At the Vashishta (force field) level, beta-cristobalite silica (space group I-42d) (+2% biaxial strain parallel to (001)) shows an energy relative to the unstrained cell of 1.431 meV/atom and a mean in-plane stress, positive in tension of 0.779 GPa. At the the Bethe-Salpeter equation (on r2SCAN's bands) level, vacancy-ordered double perovskite cesium tellurium chloride shows a total oscillator strength of the first bright exciton of 1.40 per nm³, a height of the lowest singlet exciton above the lowest triplet of 1052.8 meV, a binding energy of the lowest singlet exciton by the Bethe-Salpeter equation of 0.845 eV and a height of the first bright exciton above the lowest singlet of 0.000 meV. At the HSE06@PBE level, HfSiC2 (space group P3m1) shows a calculated smallest direct gap of 2.118 eV. At the PET-OMAD-S (machine-learned potential) level, indium(I) bromide (space group Cmcm) shows a bulk modulus of 21 GPa. At the DFT (PBEsol) level, AlSc₃Br₃ (space group Pm-3m) shows a net magnetic moment of 0.00 μB/atom. According to TPSS, BAl₂AsSb₂ (space group I-4m2) (remark: doubtful: the gap is so narrow that the bands may be crossed or inverted) has a calculated smallest direct gap of 0.072 eV. At the r2SCAN linear response level, VSr₂H₂O₂ (space group I4/mmm) shows a magnon bandwidth by linear response of 122 meV and a Curie-Weiss temperature by linear response of -730 K. At the PET-OMAD-S (machine-learned potential) level, zinc blende boron phosphide (space group F-43m) (pressurized to 10 GPa) shows a volume of 10.9 Å³/atom. Measurements on BP (F-43m) at ambient pressure find a volume of 11.68 Å³/atom (diffraction). According to DFT (PBE), MnIr3 (space group Pm-3m) has a volume of 13.9 Å³/atom. At the an optimally tuned hybrid (PBE-based, with a spin-orbit correction) level, CsKH2 (space group R-3m) shows a calculated excess of the least direct gap over the band gap, by the optimally tuned hybrid of 0.08 eV. According to r2SCAN+rVV10, CsClF (space group I4/mmm) has a change of the mean refractive index with pressure of 21.67 10⁻³ per GPa, a largest stress-optic coefficient of 26.4 per TPa, a largest acousto-optic figure of merit for longitudinal sound of 23.41 10⁻¹⁵ s³/kg and a largest Brillouin figure n⁷p²/ρv of 397.8 10⁻⁹ m² s/kg. At the HSE06 hybrid DFT level, SnScCuS₃ (space group Cmc2₁) shows a calculated band gap of 1.96 eV.